| Formula | Space group | System | Functional | Remark | Result | experimental value |
|---|---|---|---|---|---|---|
| bixbyite scandium sesquioxide | - | oxygen vacancy (Vac_O) diffusion, charge state +2 | DFT-HSE06 | not checked against measurements | migration energy for a nearest-neighbour jump of 2.73 Å 0.91 eV | - |
| Al2Mn5VSi10 | No. 5 | - | DFT-r2SCAN | - | maximum local magnetic moment 1.63 μB; μ_0M_s 0.00 T; energy change from FM to the most stable non-FM ordering -33.5 meV per magnetic atom | - |
| Rb3Ce2AcSe6 | C2/m | - | r2SCAN+rVV10 | - | E_above_hull 3 meV/atom; cohesive energy Ec 4.64 eV atom⁻¹; ρ_calc 5.05 g/cm^3; formation enthalpy with spin-orbit coupling -2.036 eV atom⁻¹ | - |
| 1L-WSe2 on a Cu (110) electrode | - | - | r2SCAN+rVV10 | - | unrelaxed work of adhesion 0.860 J/m2; height of the monolayer above the substrate surface 2.36 Å; WF of the contact 4.481 eV; vacuum level shift on adding the 2D layer -0.337 eV | - |
| CaSr3As2N | No. 71 | - | r2SCAN+rVV10 | - | average Bader charge of Sr 1.40 e; average Bader charge of Ca 1.40 e; average Bader charge of As -1.93 e; average Bader charge of N -1.73 e | - |
| indium monoantimonide | No. 53 | uniaxial [001] strain of +3%, laterally clamped | DFT-PBEsol | doubtful | strain-induced change in total energy 8.330 meV/atom | - |
| ZnIr2Sr2 | No. 71 | - | DFT-r2SCAN | - | absorptive part of the interband relative permittivity at 0.5 eV 29; absorptive part of the interband relative permittivity at 0.75 eV 23; absorptive part of the interband relative permittivity at 1 eV 18; absorptive part of the interband relative permittivity at 1.25 eV 17; absorptive part of the interband relative permittivity at 1.5 eV 15; absorptive part of the interband relative permittivity at 2 eV 15 | - |
| Sn3AgCa | No. 8 | - | DFT-r2SCAN | - | absorptive part of the interband relative permittivity at 0.5 eV 49; absorptive part of the interband relative permittivity at 0.75 eV 31; absorptive part of the interband relative permittivity at 1 eV 21; absorptive part of the interband relative permittivity at 1.25 eV 20; absorptive part of the interband relative permittivity at 1.5 eV 20; absorptive part of the interband relative permittivity at 2 eV 21 | - |
| PdNi2Li3O6 | No. 12 | - | r2SCAN+U | - | average volume per atom 8.9 Å³ per atom | - |
| BeSnMg2Se4 | No. 12 | - | PET-OMat-S+D3(BJ) (machine-learned potential) | - | GH 28.88 GPa; VRH-averaged elastic modulus E 75.36 GPa; Voigt-Reuss-Hill Poisson ratio ν_VRH 0.305; isotropic aggregate VP 4.515 km/s; polycrystalline transverse sound velocity 2.393 km/s; θD from the mean sound velocity 292.1 K | - |
| Sr2AlMoO6 | I4/mmm | - | r2SCAN+U | - | bulk modulus 184 GPa | - |
| Au3Pd12Ge | No. 123 | - | DFT-r2SCAN | metallic, and in good metals electrons carry most of the heat | Pugh's ratio B/G 4.50; vl 4.17 km/s; vt 1.73 km/s; average sound velocity 1.96 km/s; Debye temp. 234 K; minimum lattice thermal conductivity κ_min 0.69 W/m·K | - |
| Li2AgVS4 | P-42m | - | r2SCAN+rVV10 | - | 4d-projected electron count per Ag site in the occupied bands 9.7; centre of gravity of the occupied Ag 4d states with respect to the top of the valence band -3.45 eV; 3d-projected electron count per V site in the occupied bands 3.8; centre of gravity of the occupied V 3d states with respect to the top of the valence band -2.65 eV; 3p-projected electron count per S site in the occupied bands 4.8; centre of gravity of the occupied S 3p states with respect to the top of the valence band -2.31 eV | - |
| SrPd2Al | Pmmn | - | DFT-r2SCAN | - | G 24 GPa; E-modulus 64 GPa | - |
| SnIn2Ni5 | No. 139 | - | DFT-r2SCAN | - | average volume per atom 14.0 Å³ per atom | - |
| Sb16S84 glass | - | - | r2SCAN+rVV10 | a learned potential made the glass; this method failed its lab check; its conductivities tend to be low | κ at 300 K in the Allen-Feldman model 0.150 W/m·K; thermal diffusivity at 300 K 0.111 mm²/s | - |
| La8RhAl2 | Immm | - | DFT-r2SCAN | - | worst-axis resistivity scaling figure of merit ρ0 × λ 25.1 ×10⁻¹⁶ Ω m² | - |
| HgRb4F7 | No. 12 | - | DFT-r2SCAN | - | E_above_hull 10 meV/atom; cohesive energy Ec 3.20 eV atom⁻¹; ρ_calc 4.54 g/cm^3; formation enthalpy with spin-orbit coupling -2.404 eV atom⁻¹ | - |
| SrTiSi2O7 | C2 | - | DFT-r2SCAN | - | C46 16.7 GPa | - |
| CaAl2Si3O10·3H2O | Cc | - | DFT-r2SCAN | - | average volume per atom 11.4 Å³ per atom | volume = 11.43 Å³/atom (293 K, diffraction) |
| GaMgSiAs3 | No. 9 | - | r2SCAN+rVV10 | - | formation energy from the elements -0.40 eV atom⁻¹ | - |
| Sn2AlLiO6 | No. 146 | - | DFT-HSE06 | - | calculated min. direct gap 4.365 eV | - |
| monoclinic WCaSr2O6 | - | F_O, Wyck. 4e, frac. coords [0.27, 0.73, 0.45] | r2SCAN with HSE06 band edges | further charges may be stable | N_unpaired (q = +1) 0.00; N_unpaired (q = 0) 1 | - |
| Au2AgY2 | No. 127 | - | DFT-r2SCAN | - | C11 112 GPa; C12 80.5 GPa; C13 73.7 GPa; C33 113 GPa; C44 30.3 GPa; C66 31.5 GPa | - |